Computed values

When SmNbO4 (C2/c) is calculated with HSE06 hybrid DFT (remark: 4f levels left out), the computed VBM–CBM gap is 5.2 eV. As measured, SmNbO4 (C2/c) has a band gap of 4.95 eV (monoclinic fergusonite, powder, UV-vis diffuse reflectance).
When Ni2In3Bi (Fmm2) (in the Ag2In3Bi lattice) is calculated with r2SCAN meta-GGA, the computed VBM–CBM gap is 0.0 eV.